First-principles data

Formula	Symmetry	Case	experiment	Functional	Remark	Result
CsScPuBr6	#5	-	-	r²SCAN+rVV10 shifted to the HSE06 gap	-	calculated E_onset − Eg 0.05 eV; E_onset (direct absorption, α = 10/μm) 0.90 eV; linear absorption coefficient (direct transitions, 589 nm) 1.1 per μm; ideal solar cell efficiency η (thickness L = 0.5 μm, direct absorption) 20.3 %
Au5In4Ge	#1	-	-	r2SCAN	-	C44 9.9 GPa; C55 16.2 GPa; C66 14.4 GPa; C14 -0.1 GPa; C15 -1.2 GPa; C16 -0.5 GPa
SrAg2S2	#141	-	-	PBEsol	-	Debye temperature from elastic constants 211.8 K
B1 YAs	-	-	volume 24.21 Å³/atom (diffraction)	PET-MAD-S 1.6 (machine-learned potential)	-	mean atomic volume 24.6 Å³/atom
SrSi7N10	#7	La replacing Sr	-	r²SCAN with HSE06 band edges	further charges may be stable	unpaired-spin count for q = +1 0.00; unpaired-spin count for q = 0 1
CaNbO3	R3c	Ag substituting for Ca, 1 in 6	-	HSE06	-	density of states within about 0.4 eV of the Fermi energy 0.236 states/eV per atom
ordered GaBr2I0.5Cl0.5	#8	-	-	r²SCAN+D3(BJ)	-	min. optical phonon freq. at Γ (imag. as negative) 62.74 1/cm
MgTe2F10	#72	-	-	r²SCAN+rVV10	-	Vzz at the Mg nucleus 1.48 ×10²¹ V/m²; quadrupole asymmetry parameter for magnesium 0.45; abs(CQ) for Mg 7.10 MHz; highest Mg NQR frequency 2.06 MHz; Vzz at the Te nucleus -44.4 ×10²¹ V/m²; quadrupole asymmetry parameter for tellurium 0.01
BaCuIrO5	#2	-	-	HSE06	-	calculated minimum vertical gap between the valence and conduction bands 1.29 eV
Cu3PSe4(110)/K2PdCl4(111)	-	-	-	r²SCAN+rVV10 with HSE06 band edges	-	VBM of the film relative to the substrate 2.08 eV; CBM of the film relative to the substrate 0.107 eV
Ba3ZnNb2O9	#164	-	-	r2SCAN	-	per cent change in a-axis length for a unit-cell volume change of 1 per cent 0.34; % change in c per 1% change in cell volume 0.33
K2FeF5·H2O	C2/c	-	-	r²SCAN+U and HSE06	-	frequency ω of the strongest infrared-active mode 3255 1/cm; IR intensity of the most intense mode 3335 km/mol; total infrared absorption intensity 6751 km/mol; highest longitudinal-optic (LO) polar mode frequency 3338 1/cm